Crystal & Symmetry & Method & Isotropically averaged linear thermal expansion coefficient (TEC) at 300 K [10⁻⁶/K] & Gruneisen gamma at 300 K & Constant-pressure heat capacity at 300 K [J/(mol K)] & Entropy at 298.15 K [J/(mol K)] & observed \\
\hline
diamond cubic Si & Fd-3m & PBE & 2.927 & 0.480 & 20.08 & 19.52 & linear thermal expansion coefficient 2.6 10⁻⁶/K (diamond cubic, 300 K), Grüneisen parameter 0.44 (298 K, heat capacity taken from Debye model, expansion and bulk modulus), heat capacity 20 J/(mol K) (at STP), standard entropy 18.8 J/(mol K) (298.15 K, evaluated compilation) \\
zinc-blende aluminum monophosphide (AlP) & - & PBEsol & 2.958 & 0.461 & 41.30 & 42.36 & linear thermal expansion coefficient 4.5 10⁻⁶/K (300 K), heat capacity 42 J/(mol K) (zincblende, 298.15 K), standard entropy 47 J/(mol K) (zinc blende, 298 K) \\
aluminium (Al) & - & PBEsol & 19.02 & 2.008 & 23.77 & 26.75 & linear thermal expansion coefficient 23.5 10⁻⁶/K (fcc, 273 to 373 K), Grüneisen parameter 2.17 (298 K, from thermal expansion data), heat capacity 24.8 J/(mol K) (fcc, 99.996% pure), standard entropy 6.769 cal/(mol K) (298.1 K, low-temperature calorimetry) \\
RuRh₂Al₃ & #164 & PET-OMAD-S (machine-learned potential) & 8.706 & 1.812 & 134.94 & 148.92 & - \\